First-principles data

DFT-HSE06 run on Cl6Sn2Zn (space group P2/c) finished: calculated electronic band gap = 4.1 eV
r2SCAN+U run on KAgVF7 (space group Imma) finished: volumetric mass density = 3.13 g/cm3, energy relative to competing phases = 35 meV per atom
DFT-r2SCAN run on Cs34S24Sr7 (space group P1) finished: E_form = -1.5 eV per atom
DFT-PBE run on AlTiTaO6 (space group Fdd2) finished: cell volume per atom = 12 Å^3/atom
PBE0 run on Mg4ZrTiO8 (space group C2/m) finished: calculated largest spacing between adjacent energy levels near the Fermi level = 5.378 eV, calculated energy separation between the highest filled and lowest empty states = 5.378 eV
DFT-r2SCAN run on B6Ba2BeO12 (space group R3m) finished: volumetric mass density = 4.07 g/cm3, energy relative to competing phases = 112 meV per atom, cohesion energy = 6.52 eV per atom
DFT-r2SCAN run on CdP2PbSe6 (space group P-1) finished: cell volume per atom = 28 Å^3/atom
DFT-r2SCAN run on AgAr2BiF6 (space group Fm-3m) finished: volumetric mass density = 4.91 g/cm3, cohesion energy = 2.53 eV per atom
DFT (LDA) run on ordered In0.5Sc0.5N (space group P4/mmm), on the lattice of YScN2 finished: calculated min. direct gap = 0.443 eV
revPBE run on ordered In0.5Ga0.5N (space group R-3m), +2% uniaxial strain along [0001] finished: calculated electronic band gap = 0.6 eV; vs measured: In0.5Ga0.5N (alloy, wurtzite, P63mc): band gap 1.75 eV (film, 295 K, optical absorption)
DFT-PBE run on EuInPt (space group Pnma) finished: volumetric mass density = 10.76 g/cm3, energy relative to competing phases = -42 meV per atom, cohesion energy = 4.13 eV per atom, total density of states (TDOS) at EF = 1.02 per eV per atom
DFT-HSE06 run on KCaF3 (space group Cmcm) finished: calculated minimum vertical gap between the valence and conduction bands = 9.02 eV; vs measured: KCaF3 (Pnma): band gap 10.86 eV